{"formula": "intermetallic Ta3Mo5", "sg": "#229", "xc": "PET-OMAD-S (machine-learned potential)", "lowest optical phonon at the zone centre (negative if imaginary) [cm⁻¹]": 138.3, "mean linear thermal expansion coefficient at 300 K [10⁻⁶/K]": 6.081, "mean Grüneisen parameter at 300 K": 1.726, "heat capacity at constant pressure at 300 K [J/(mol K)]": 189.60, "entropy at 298.15 K [J/(mol K)]": 252.72}
{"formula": "intermetallic W3Ti", "sg": "#223", "xc": "PET-OMAD-S (machine-learned potential)", "lowest optical phonon at the zone centre (negative if imaginary) [cm⁻¹]": 108.6, "mean linear thermal expansion coefficient at 300 K [10⁻⁶/K]": 4.768, "mean Grüneisen parameter at 300 K": 1.469, "heat capacity at constant pressure at 300 K [J/(mol K)]": 93.68, "entropy at 298.15 K [J/(mol K)]": 127.24}
{"formula": "intermetallic HfRhPdCu", "sg": "#47", "xc": "PET-OMAD-S (machine-learned potential)", "lowest optical phonon at the zone centre (negative if imaginary) [cm⁻¹]": 121.0, "mean linear thermal expansion coefficient at 300 K [10⁻⁶/K]": 10.70, "mean Grüneisen parameter at 300 K": 2.151, "heat capacity at constant pressure at 300 K [J/(mol K)]": 97.48, "entropy at 298.15 K [J/(mol K)]": 141.40}
{"formula": "Au2Al", "sg": "Fm-3m", "xc": "DFT-PBEsol", "lowest optical phonon at the zone centre (negative if imaginary) [cm⁻¹]": 100.8, "mean linear thermal expansion coefficient at 300 K [10⁻⁶/K]": 14.60, "mean Grüneisen parameter at 300 K": 2.465, "heat capacity at constant pressure at 300 K [J/(mol K)]": 73.83, "entropy at 298.15 K [J/(mol K)]": 126.54}
{"formula": "BaMg2Sb2", "sg": "I4/mmm", "xc": "DFT-PBEsol", "lowest optical phonon at the zone centre (negative if imaginary) [cm⁻¹]": 55.07, "mean linear thermal expansion coefficient at 300 K [10⁻⁶/K]": 17.57, "thermal expansion coefficient across the c axis at 300 K [10⁻⁶/K]": 18.96, "thermal expansion coefficient along the c axis at 300 K [10⁻⁶/K]": 14.78, "mean Grüneisen parameter at 300 K": 1.475, "heat capacity at constant pressure at 300 K [J/(mol K)]": 121.90}
{"formula": "intermetallic RhPt", "sg": "#129", "xc": "PET-OMAD-S (machine-learned potential)", "lowest optical phonon at the zone centre (negative if imaginary) [cm⁻¹]": 92.39, "mean linear thermal expansion coefficient at 300 K [10⁻⁶/K]": 7.932, "mean Grüneisen parameter at 300 K": 2.419, "heat capacity at constant pressure at 300 K [J/(mol K)]": 48.36, "entropy at 298.15 K [J/(mol K)]": 69.14}
{"formula": "scandium hafnium boride (ScHf2B6)", "sg": "#191", "xc": "DFT-PBEsol", "lowest optical phonon at the zone centre (negative if imaginary) [cm⁻¹]": 179.8, "mean linear thermal expansion coefficient at 300 K [10⁻⁶/K]": 4.904, "mean Grüneisen parameter at 300 K": 1.321, "heat capacity at constant pressure at 300 K [J/(mol K)]": 144.36, "entropy at 298.15 K [J/(mol K)]": 114.30}
{"formula": "SrGa2P2", "sg": "P63/mmc", "xc": "DFT (r2SCAN)", "lowest optical phonon at the zone centre (negative if imaginary) [cm⁻¹]": 58.26, "mean linear thermal expansion coefficient at 300 K [10⁻⁶/K]": 9.726, "thermal expansion coefficient across the c axis at 300 K [10⁻⁶/K]": 9.204, "thermal expansion coefficient along the c axis at 300 K [10⁻⁶/K]": 10.77, "mean Grüneisen parameter at 300 K": 1.156, "heat capacity at constant pressure at 300 K [J/(mol K)]": 115.45}
{"formula": "AlIn2N3", "sg": "Imm2", "xc": "PET-OMAD-S (machine-learned potential)", "lowest optical phonon at the zone centre (negative if imaginary) [cm⁻¹]": 105.3, "mean linear thermal expansion coefficient at 300 K [10⁻⁶/K]": 3.717, "mean Grüneisen parameter at 300 K": 0.757, "heat capacity at constant pressure at 300 K [J/(mol K)]": 110.28, "entropy at 298.15 K [J/(mol K)]": 113.52}
{"formula": "BaAs2Bi", "sg": "C2/m", "xc": "DFT (r2SCAN)", "lowest optical phonon at the zone centre (negative if imaginary) [cm⁻¹]": 15.36, "mean linear thermal expansion coefficient at 300 K [10⁻⁶/K]": 17.03, "mean Grüneisen parameter at 300 K": 1.294, "heat capacity at constant pressure at 300 K [J/(mol K)]": 99.08, "entropy at 298.15 K [J/(mol K)]": 189.24}
{"formula": "ordered Sc0.5In0.5N", "sg": "#10", "xc": "DFT-PBEsol", "lowest optical phonon at the zone centre (negative if imaginary) [cm⁻¹]": 109.7, "mean electronic relative permittivity": 9.407, "mean linear thermal expansion coefficient at 300 K [10⁻⁶/K]": 9.461, "mean Grüneisen parameter at 300 K": 1.965, "heat capacity at constant pressure at 300 K [J/(mol K)]": 41.12, "entropy at 298.15 K [J/(mol K)]": 41.24}
{"formula": "PNO", "sg": "#24", "xc": "PET-OMAD-S (machine-learned potential)", "lowest optical phonon at the zone centre (negative if imaginary) [cm⁻¹]": 212.4, "mean linear thermal expansion coefficient at 300 K [10⁻⁶/K]": 6.927, "mean Grüneisen parameter at 300 K": 0.488, "heat capacity at constant pressure at 300 K [J/(mol K)]": 42.60, "entropy at 298.15 K [J/(mol K)]": 35.94}
{"formula": "intermetallic BaSrSn", "sg": "#216", "xc": "PET-OMAD-S (machine-learned potential)", "lowest optical phonon at the zone centre (negative if imaginary) [cm⁻¹]": 96.09, "mean linear thermal expansion coefficient at 300 K [10⁻⁶/K]": 20.41, "mean Grüneisen parameter at 300 K": 1.426, "heat capacity at constant pressure at 300 K [J/(mol K)]": 75.84, "entropy at 298.15 K [J/(mol K)]": 154.71}
{"formula": "Cu2CdGeS4", "sg": "I-42m", "xc": "DFT (r2SCAN)", "lowest optical phonon at the zone centre (negative if imaginary) [cm⁻¹]": 60.90, "mean linear thermal expansion coefficient at 300 K [10⁻⁶/K]": 8.825, "mean Grüneisen parameter at 300 K": 1.070, "heat capacity at constant pressure at 300 K [J/(mol K)]": 183.04, "entropy at 298.15 K [J/(mol K)]": 257.04}
{"formula": "calcium telluride (CaTe2)", "sg": "#140", "xc": "DFT-PBEsol", "lowest optical phonon at the zone centre (negative if imaginary) [cm⁻¹]": 36.39, "heat capacity at constant pressure at 300 K [J/(mol K)]": 75.24, "entropy at 298.15 K [J/(mol K)]": 132.09}
{"formula": "AgAlSeTe", "sg": "#24", "xc": "DFT (r2SCAN)", "lowest optical phonon at the zone centre (negative if imaginary) [cm⁻¹]": 25.78, "mean linear thermal expansion coefficient at 300 K [10⁻⁶/K]": 7.296, "mean Grüneisen parameter at 300 K": 0.788, "heat capacity at constant pressure at 300 K [J/(mol K)]": 94.00, "entropy at 298.15 K [J/(mol K)]": 160.84}
{"formula": "rammelsbergite (NiAs2)", "sg": "#58", "xc": "DFT-PBEsol", "lowest optical phonon at the zone centre (negative if imaginary) [cm⁻¹]": 117.1, "mean linear thermal expansion coefficient at 300 K [10⁻⁶/K]": 8.873, "mean Grüneisen parameter at 300 K": 1.427, "heat capacity at constant pressure at 300 K [J/(mol K)]": 70.74, "entropy at 298.15 K [J/(mol K)]": 89.16}
{"formula": "platinum palladium silicide (PtPdSi)", "sg": "#216", "xc": "DFT (LDA)", "lowest optical phonon at the zone centre (negative if imaginary) [cm⁻¹]": 184.2, "mean linear thermal expansion coefficient at 300 K [10⁻⁶/K]": 8.074, "mean Grüneisen parameter at 300 K": 2.078, "heat capacity at constant pressure at 300 K [J/(mol K)]": 69.99, "entropy at 298.15 K [J/(mol K)]": 92.52}
{"formula": "Mg3BN3", "sg": "#123", "xc": "DFT-PBEsol", "lowest optical phonon at the zone centre (negative if imaginary) [cm⁻¹]": 144.8, "mean linear thermal expansion coefficient at 300 K [10⁻⁶/K]": 11.88, "thermal expansion coefficient across the c axis at 300 K [10⁻⁶/K]": 14.27, "thermal expansion coefficient along the c axis at 300 K [10⁻⁶/K]": 7.083, "mean Grüneisen parameter at 300 K": 1.534, "heat capacity at constant pressure at 300 K [J/(mol K)]": 126.35}
{"formula": "intermetallic CaAg2In", "sg": "#225", "xc": "PET-OMAD-S (machine-learned potential)", "lowest optical phonon at the zone centre (negative if imaginary) [cm⁻¹]": 72.54, "mean linear thermal expansion coefficient at 300 K [10⁻⁶/K]": 26.48, "mean Grüneisen parameter at 300 K": 2.544, "heat capacity at constant pressure at 300 K [J/(mol K)]": 102.92, "entropy at 298.15 K [J/(mol K)]": 184.76}
{"formula": "tetragonal BaMoO4", "experimental value": "linear thermal expansion coefficient 8.53 10⁻⁶/K (powder, 298 to 1273 K, high-temperature X-ray diffraction), heat capacity 118.4 J/(mol K) (298.15 K, low-temperature calorimetry), standard entropy 35.4 cal/(mol K) (298 K)", "xc": "DFT-PBEsol", "lowest optical phonon at the zone centre (negative if imaginary) [cm⁻¹]": 74.22, "mean linear thermal expansion coefficient at 300 K [10⁻⁶/K]": 12.41, "mean Grüneisen parameter at 300 K": 1.193, "heat capacity at constant pressure at 300 K [J/(mol K)]": 118.20, "entropy at 298.15 K [J/(mol K)]": 151.02}
{"formula": "lead hafnium oxide (PbHfO3)", "sg": "#11", "xc": "DFT (r2SCAN)", "lowest optical phonon at the zone centre (negative if imaginary) [cm⁻¹]": 58.03, "mean linear thermal expansion coefficient at 300 K [10⁻⁶/K]": 8.736, "mean Grüneisen parameter at 300 K": 0.997, "heat capacity at constant pressure at 300 K [J/(mol K)]": 101.25, "entropy at 298.15 K [J/(mol K)]": 120.40}
{"formula": "cubic perovskite BaNbO3", "sg": "Pm-3m", "xc": "DFT-PBEsol", "lowest optical phonon at the zone centre (negative if imaginary) [cm⁻¹]": 133.3, "mean linear thermal expansion coefficient at 300 K [10⁻⁶/K]": 6.805, "mean Grüneisen parameter at 300 K": 1.531, "heat capacity at constant pressure at 300 K [J/(mol K)]": 103.20, "entropy at 298.15 K [J/(mol K)]": 109.70}
{"formula": "NbWMo2", "sg": "P4/mmm", "xc": "DFT-PBEsol", "lowest optical phonon at the zone centre (negative if imaginary) [cm⁻¹]": 151.1, "mean linear thermal expansion coefficient at 300 K [10⁻⁶/K]": 4.902, "thermal expansion coefficient across the c axis at 300 K [10⁻⁶/K]": 4.825, "thermal expansion coefficient along the c axis at 300 K [10⁻⁶/K]": 5.055, "mean Grüneisen parameter at 300 K": 1.604, "heat capacity at constant pressure at 300 K [J/(mol K)]": 94.80}